Values from experiment

formula, source, cell volume
"Ce2O2S (Ce2O2S type, P-3m1, 5 atoms per cell)", measured, "95.11 Å³, or 19.02 Å³ per atom"
"VSe (P63/mmc, 4 atoms per cell, diffraction)", measured, "66.34 Å³, or 16.59 Å³ per atom"
"Na4ZnP4H16C2N2O16 (P-1, Z = 1, diffraction)", measured, "423.3 Å³, or 9.41 Å³ per atom"
"Mg12Ce (ThMn12 type, I4/mmm, Z = 2)", measured, "636 Å³, or 24.46 Å³ per atom"
"Be5Au (F-43m, 24 atoms per cell, diffraction)", measured, "226.6 Å³, or 9.44 Å³ per atom"
"ErMn2 (MgZn2 type, P63/mmc, 12 atoms per cell, X-ray powder diffraction)", measured, "208.2 Å³, or 17.35 Å³ per atom"
"CdC5ON6H5I (P21/c, 76 atoms per cell, 296 K, diffraction)", measured, "1096 Å³, or 14.42 Å³ per atom"
"YF3 (orthorhombic beta-YF3 type, Pnma, 16 atoms per cell, 293 K, Pnma setting, X-ray diffraction)", measured, "191.8 Å³, or 11.99 Å³ per atom"
"Li2ZnCl4 (Fd-3m, Z = 8, diffraction)", measured, "1107 Å³, or 19.77 Å³ per atom"
"FeAgP2O7 (P21/c, 44 atoms per cell, 293 K, diffraction)", measured, "519.3 Å³, or 11.80 Å³ per atom"
"UIr3 (Cu3Au type, Pm-3m, Z = 1)", measured, "65.11 Å³, or 16.28 Å³ per atom"
"LaZnB5O10 (P21/c, 68 atoms per cell, 295 K, diffraction)", measured, "641 Å³, or 9.43 Å³ per atom"
"H4CN2O (P-421m, 16 atoms per cell, 12 K, diffraction)", measured, "145.1 Å³, or 9.07 Å³ per atom"
"Po (cubic, Pm-3m, 1 atom)", measured, "38.27 Å³, or 38.27 Å³ per atom"
"NdScO3 (Pnma, Z = 4, diffraction)", measured, "258.1 Å³, or 12.91 Å³ per atom"
"C8H9N3S (P21, Z = 2, 113 K, diffraction)", measured, "401.7 Å³, or 9.56 Å³ per atom"
"La3TiBi5 (P63/mcm, 18 atoms per cell, 293 K, X-ray powder diffraction)", measured, "526.6 Å³, or 29.26 Å³ per atom"
"VO2 (P21/c, Z = 4, diffraction)", measured, "117.5 Å³, or 9.79 Å³ per atom"
"Ni3Sn (Pm-3m, Z = 1, single crystal, single-crystal X-ray diffraction)", measured, "52.08 Å³, or 13.02 Å³ per atom"
"CaF2 (Fm-3m, Z = 4, 298 K, diffraction)", measured, "163.1 Å³, or 13.59 Å³ per atom"
"Rb2PdN2Cl2O4 (Cmce, 44 atoms per cell, diffraction)", measured, "911.4 Å³, or 20.71 Å³ per atom"
"BaPb3 (R-3m, hexagonal axes, 36 atoms per cell, diffraction)", measured, "1180 Å³, or 32.79 Å³ per atom"
"ZnGa2Te4 (defect chalcopyrite, I-4, 14 atoms per cell, 298 K, structure type marked uncertain)", measured, "418.4 Å³, or 29.89 Å³ per atom"
"LaRu2 (Fd-3m, 24 atoms per cell, diffraction)", measured, "458.3 Å³, or 19.10 Å³ per atom"
"HfV6Sn6 (P6/mmm, Z = 1, single crystal, 295 K, single-crystal X-ray diffraction)", measured, "236.4 Å³, or 18.18 Å³ per atom"
"SbPd2 (Cmc21, Z = 8, powder X-ray diffraction)", measured, "408.7 Å³, or 17.03 Å³ per atom"
"BaBiO3 (cubic double perovskite, Fm-3m, Z = 8, 900 K, neutron powder diffraction)", measured, "674 Å³, or 16.85 Å³ per atom"
"HgSe (F-43m, 8 atoms per cell)", measured, "225.4 Å³, or 28.18 Å³ per atom"
"Hf3Cu8 (Pnma, Z = 4, diffraction)", measured, "629.5 Å³, or 14.31 Å³ per atom"
"Sr3UTe4O14 (C2/c, 88 atoms per cell, 193 K, diffraction)", measured, "1517 Å³, or 17.24 Å³ per atom"
"SiO2 (high cristobalite, Fd-3m, Z = 8, high-temperature form)", measured, "360.9 Å³, or 15.04 Å³ per atom"
"KAl11O17 (P63/mmc, Z = 2)", measured, "616.3 Å³, or 10.63 Å³ per atom"